Calculated properties

HgZnSe2 (space group Pnma, orthorhombic) was studied in r²SCAN+rVV10, where its principal component of the electric field gradient at the zinc site equals 6.39 ×10²¹ V/m², its EFG asymmetry (Zn) equals 0.44, its absolute value of the nuclear quadrupole coupling constant of zinc equals 18.9 MHz and its position of the highest-frequency peak in the zinc NQR spectrum equals 5.47 MHz.
SrAuSb (space group P-6m2) was studied in r²SCAN+rVV10, where its absorption cross section per particle volume (C_abs/V) for a small sphere immersed in water, 400 to 700 nm equals 9.8 μm²/μm³ and its absorption cross section per particle volume (C_abs/V) for a small sphere immersed in water, 700 to 1350 nm equals 3.1 μm²/μm³.
Within DFT-r2SCAN, Pd15CuIn4 (space group P4/mmm, tetragonal) is found to have a principal component of the electric field gradient at the copper site of 0.18 ×10²¹ V/m², an EFG asymmetry (Cu) of 0.00, an absolute value of the nuclear quadrupole coupling constant of copper of 0.960 MHz and a position of the highest-frequency peak in the copper NQR spectrum of 0.480 MHz.
Within r²SCAN+rVV10, RbCeTe2 (space group R-3m) is found to have a ⟨q_Bader⟩(Rb) of 0.78 e, a ⟨q_Bader⟩(Ce) of 1.73 e and a ⟨q_Bader⟩(Te) of -1.25 e.
Within DFT-r2SCAN, Ti2MoSn (space group Cmcm, orthorhombic) is found to have an absolute value of the nuclear quadrupole coupling constant of molybdenum of 2.47 MHz, a position of the highest-frequency peak in the molybdenum NQR spectrum of 0.726 MHz, a principal component of the electric field gradient at the tin site of -1.78 ×10²¹ V/m² and an EFG asymmetry (Sn) of 0.64.
LiMgPdSn (space group F-43m, cubic) was studied in r²SCAN+rVV10, where its ρ equals 6.38 g cm⁻³, its energy relative to competing phases equals -38 meV per atom, its cohesive energy equals 3.44 eV atom⁻¹ and its density of states at the Fermi level equals 0.26 per eV per atom.
Sr2MnPaO6 (space group I4/mmm, tetragonal) was studied in r²SCAN+U, where its principal component of the electric field gradient at the strontium site equals 0.78 ×10²¹ V/m², its EFG asymmetry (Sr) equals 0.00, its absolute value of the nuclear quadrupole coupling constant of strontium equals 5.74 MHz, its position of the highest-frequency peak in the strontium NQR spectrum equals 0.956 MHz, its principal component of the electric field gradient at the manganese site equals -3.03 ×10²¹ V/m² and its EFG asymmetry (Mn) equals 0.01.
Within DFT-HSE06, rock-salt GaAs (space group Fm-3m) (remark: without LO-TO splitting) is found to have a highest-frequency Γ mode without LO–TO splitting of 108 cm⁻¹. Measurements on GaAs (F-43m) find a highest zone-centre phonon of 269.1 cm⁻¹ (polycrystal, 295 K, micro-Raman).
InGa3TiSb5 (space group R3m, rhombohedral) was studied in PBEsol+DMFT, where its largest local d moment surviving at long times in the paramagnet equals 0.899 μ_B, its largest equal-time local magnetic moment of any d shell equals 1.741 μ_B and its quasiparticle mass renormalization equals 1.710.
HfPt2Au (space group I4/mmm) (+1% biaxial strain in the (001) plane) was studied in PET-MAD-S 1.6 (machine-learned potential), where its softest optical mode frequency at q = 0 (negative if unstable) equals 109.6 cm⁻¹.
Within r²SCAN shifted to the HSE06 gap, CaBi2O6 (space group P-31m, trigonal) is found to have a no(589 nm) of 2.17 and a refractive index at 589 nm for light polarized along c of 2.08.
Ta3Nb5 (space group P4/mmm, tetragonal) was studied in DFT-r2SCAN, where its real permittivity ε′ at 633 nm equals -2.1 and its ε″(633 nm) equals 12.
Pd13Te3(110) [Fd-3m] on NdCd(110) [Pm-3m], coincidence cell 2 was studied in r²SCAN+rVV10, where its separation work equals 3.48 J m-2, its d_min (film–substrate) equals 2.58 angstrom and its contact potential Vc equals 1.41 eV.
BaSi6N8O (space group Imm2, orthorhombic) was studied in DFT-PBEsol (remark: without LO-TO splitting), where its highest-frequency Γ mode without LO–TO splitting equals 1123 cm⁻¹.
Ni3Bi2S2 (space group C2/m, monoclinic) was studied in DFT-r2SCAN, where its elastic tensor component C11 equals 105 GPa, its elastic tensor component C12 equals 58.7 GPa, its elastic tensor component C13 equals 48.7 GPa, its elastic tensor component C22 equals 98.5 GPa, its elastic tensor component C23 equals 44.5 GPa and its elastic tensor component C33 equals 98.2 GPa.
CaMgLaAg (space group F-43m) was studied in PET-MAD-S 1.6 (machine-learned potential), where its polycrystalline P-wave velocity equals 3.701 km/s, its transverse acoustic velocity vT in polycrystalline form equals 2.031 km/s and its θD from the mean sound velocity equals 220.9 K.